Simulation summary

RS-DDH gives rhombohedral HfSeH<sub>2</sub> (R3m) a calculated band gap of 0.99 eV.
r²SCAN predicts that tetragonal gadolinium vanadate (GdVO<sub>4</sub>) (P4/nbm) has a calculated band gap of 2.67 eV.
r²SCAN+rVV10 predicts that trigonal Ta<sub>2</sub>WTe<sub>2</sub>Se<sub>4</sub> (P3m1) has a calculated band gap of 0.00 eV.
r²SCAN+U+rVV10 gives trigonal Tl<sub>3</sub>Cd<sub>2</sub>MnCl<sub>9</sub> (P-3m1) a calculated band gap of 2.48 eV.
As measured, SiO2 (amorphous, fused silica) has a band gap of 9.0 eV (298 K). DFT-LDA gives α-cristobalite silicon dioxide (P4<sub>1</sub>2<sub>1</sub>2) a calculated band gap of 6.14 eV.
HSE predicts that triclinic B<sub>46</sub>C<sub>13</sub> (P1) has a calculated band gap of 3.69 eV.
Experimentally, CuBr (F-43m) has a band gap of 2.99 eV (zincblende). HSE gives zincblende cuprous bromide (at the r2SCAN geometry) a calculated band gap of 2.20 eV.
rev-vdW-DF2+SOC gives cubic MgZrIrIn (F-43m) a calculated band gap of 0.70 eV.
HSE gives cubic NpAl<sub>3</sub> (Pm-3m) (under uniaxial strain of +1.5% in the [110] direction) (remark: not the ground state) a calculated band gap of 0.00 eV.
HISS predicts that tetragonal Rh<sub>2</sub>PtIn (I4/mmm) has a calculated band gap of 0.00 eV.
HSE gives C13H12N2O5 (P-1) a calculated band gap of 2.26 eV.
HSE gives tetragonal LuIr<sub>2</sub>B<sub>2</sub>N (I4/mmm) a calculated band gap of 0.00 eV.
Measurements on unstrained Ag (Fm-3m) find a band gap of 0 eV (a metal, no gap). r²SCAN gives cubic elemental silver (Ag) (Fm-3m) (+3% biaxial strain parallel to (111)) a calculated band gap of 0.00 eV.
Experiment gives ZnS (P63mc) a band gap of 3.91 eV (2H, 2 K, gap at Gamma). v2-sregTM gives wurtzite zinc sulphide (P6<sub>3</sub>mc) a calculated band gap of 2.46 eV.
HSE predicts that the (010) monoclinic In<sub>3</sub>BAs<sub>2</sub>Sb<sub>2</sub> surface (Cm) (4.2 Å thin film) has a calculated band gap of 1.71 eV.
GGA-PBEsol gives cubic Sc<sub>2</sub>Rh<sub>6</sub>B (Fm-3m) a calculated band gap of 0.00 eV.
HSE predicts that triclinic Rb<sub>4</sub>CmF<sub>10</sub> (P-1) has a calculated band gap of 1.23 eV.
DFT-LDA predicts that rhombohedral tetraarsenic triselenide (As<sub>4</sub>Se<sub>3</sub>) (R-3m) (remark: doubtful: it relaxed to a cell whose proportions differ from the given one's by over 8%) has a calculated band gap of 0.00 eV.
r²SCAN+U gives triclinic TlFeP<sub>3</sub>O<sub>9</sub> (P1) a calculated band gap of 3.35 eV.
rMS-RPBEl gives tetragonal PdNiGe (P4/nmm) a calculated band gap of 0.00 eV.
r²SCAN+D3(BJ) predicts that cubic Ba<sub>2</sub>CdH<sub>6</sub> (Fm-3m) (same cell size and shape as Ba<sub>2</sub>MgH<sub>6</sub>) has a calculated band gap of 2.13 eV.
vdW-DF-cx gives rhombohedral PtNi<sub>2</sub>Te<sub>3</sub>S<sub>3</sub> (R3) a calculated band gap of 0.00 eV.
HSE predicts that TiCr2Pt9 (P4/mmm) has a calculated band gap of 0.00 eV.
r²SCAN+U gives monoclinic Na<sub>3</sub>LiMn<sub>2</sub>O<sub>6</sub> (C2/m) a calculated band gap of 2.44 eV.